Calculated properties

1. Li4Ni3Zn3 (R3m): DFT (r2SCAN) atomic volume 12 A^3/atom
2. HfO₅W (I4mm, tetragonal): DFT (r2SCAN) electron band mass 0.49 m₀
3. D022 Al₃Ti, -0.75% biaxial strain in the (001) plane: EAM (force field) (remark: doubtful: it relaxed to a cell whose proportions differ from the given one's by over 8%) minimum optical phonon frequency ω_min at the Γ point (imaginary modes negative) 221.9 1/cm
4. orthorhombic SrSnO3 (Pnma): r2SCAN+rVV10 atomic volume 13 A^3/atom [expt.: volume = 13.13 Å³/atom (diffraction)]
5. CdHg₂Se₃ (Cm, monoclinic): PET-OMAD-S (machine-learned potential) minimum optical phonon frequency ω_min at the Γ point (imaginary modes negative) 19.80 1/cm
6. C₅MoZr₄ (R-3m, rhombohedral), Zr-site Ta (TaZr) (site 1 of 2), 1 in 12: DFT (r2SCAN) density of states within about 0.4 eV of the Fermi energy 0.221 states/eV per atom
7. MgHgS2 (P-4m2), +2% biaxial strain in the (001) plane: DFT (PBEsol) lattice constant a 4.194 Å, c-axis lattice parameter 5.468 Å, mass density 4.990 g cm⁻³, average nearest-neighbor distance 2.480 Å, minimum distance from S to its nearest neighbors 2.456 Å, longest S bond length in the first coordination shell 2.552 Å
8. C₃Hf₂Ti (P-3m1, trigonal): DFT-LDA minimum optical phonon frequency ω_min at the Γ point (imaginary modes negative) 128.9 1/cm
9. Al₇N₅ (P3m1, trigonal), He in an interstitial position (Heᵢ): DFT (r2SCAN) He binding energy (one added atom) -1.29 eV, V(host + one He atom) − V(host) 3.8 Å³, change in the cell's net magnetic moment due to a single helium interstitial 0.00 Bohr magnetons
10. ordered LiBr₀.₅Cl₀.₅ (P4/mmm, tetragonal): DFT (PBE) mixing energy relative to LiCl and LiBr in the Fm-3m structure 14.72 meV/atom
11. CNbPV (R3m, rhombohedral): DFT (PBEsol) minimum optical phonon frequency ω_min at the Γ point (imaginary modes negative) 218.1 1/cm
12. As₂Br₂HfTi (Pm, monoclinic), two-dimensional crystal, 1 layer: DFT-LDA cleaving energy 0.3 J/m²